DFT results

AM05 run on alpha-NiS in P63/mmc finished: average volume per atom = 12.7 Å³/atom [measured: volume 13.60 Å³/atom (diffraction)]
r2SCAN run on FeRhPt2 in P4/mmm finished: average volume per atom = 14.3 Å³/atom
r2SCAN run on La2Au3Ga in Imm2 finished: average volume per atom = 24.9 Å³/atom
PET-OMat-S (machine-learned potential) run on Nb5Al2C2N in R-3m finished: average volume per atom = 14.0 Å³/atom
r2SCAN+D3(BJ) run on Sn2TeSe6 in P-31m finished: average volume per atom = 26.9 Å³/atom
MACE-MPA-0+D3(BJ) (machine-learned potential) run on LaAlP2O6 in R-3m, at 10 GPa finished: average volume per atom = 10.8 Å³/atom
r2SCAN run on LiBa2CuO4 in P4/mmm finished: average volume per atom = 15.2 Å³/atom
rev-vdW-DF2 run on Nb3TeI7 in P3m1, -1.6% uniaxial strain along [11-20] finished: average volume per atom = 31.4 Å³/atom
r2SCAN run on stannite Cu2BeSnS4 finished: average volume per atom = 18.3 Å³/atom
r2SCAN run on Sc3Cr2Mn7 in C2 finished: average volume per atom = 16.9 Å³/atom
EAM (force field) run on TiAl2 in I4_1/amd, -1.6% biaxial strain in the (100) plane finished: average volume per atom = 16.4 Å³/atom [measured: unstrained TiAl2 (Cmmm): volume 16.09 Å³/atom (diffraction)]
r2SCAN run on K5TaO4Cl2 in Amm2 finished: average volume per atom = 23.1 Å³/atom
HSE06 run on Mg4Pt3AuGa2 in C2, +2% biaxial strain in the (001) plane finished: average volume per atom = 18.2 Å³/atom
r2SCAN run on PtPbBiO6 in P312 finished: average volume per atom = 13.9 Å³/atom
r2SCAN run on TiTaCu in P4/nmm finished: average volume per atom = 15.5 Å³/atom
r2SCAN+D3(BJ) run on α-V2O5 in Pmmn finished: average volume per atom = 12.4 Å³/atom [measured: volume 12.80 Å³/atom (292 K, diffraction)]
PBEsol run on LaRhSi2 in Cmcm, -1% uniaxial strain along [010] finished: average volume per atom = 18.8 Å³/atom
PET-OMat-S (machine-learned potential) run on Ca2Fe2Ge2C in C2/m finished: average volume per atom = 16.9 Å³/atom
r2SCAN run on LaPdZn2Si in Imm2 finished: average volume per atom = 18.8 Å³/atom
optB88-vdW run on BaGeN2 in P4/nmm finished: average volume per atom = 16.2 Å³/atom
r2SCAN run on ScHfPt4In2 in P-6m2 finished: average volume per atom = 18.6 Å³/atom
rVV10 run on MgBeSn2As4 in I-4 finished: average volume per atom = 26.0 Å³/atom
PET-OMat-S (machine-learned potential) run on SC16 AlAs finished: average volume per atom = 21.6 Å³/atom [measured: AlAs (F-43m): volume 22.67 Å³/atom (diffraction)]
HSE06 run on Hg6SeSTe4 in C2 finished: average volume per atom = 32.1 Å³/atom
HISS run on ZrAl2 in P6/mmm finished: average volume per atom = 17.8 Å³/atom
rVV10 run on Sn2ZrSe6 in R-3, -3.6% biaxial strain in the (0001) plane finished: average volume per atom = 26.2 Å³/atom
r2SCAN+D3(BJ) run on ZnTe in P-3m1 finished: average volume per atom = 28.1 Å³/atom [measured: ZnTe (F-43m): volume 28.08 Å³/atom (diffraction)]
r2SCAN run on Hf4In in Immm finished: average volume per atom = 22.1 Å³/atom
r2SCAN run on ReNi8 in I4/mmm finished: average volume per atom = 10.8 Å³/atom
r2SCAN run on Sr2Pd3Sb2As in Immm finished: average volume per atom = 23.7 Å³/atom
SevenNet-0 (machine-learned potential) run on Mg3Y3PdAgAl in P-6 finished: average volume per atom = 23.1 Å³/atom
r2SCAN+U run on CeGa3(BO3)4 in R32 finished: average volume per atom = 9.8 Å³/atom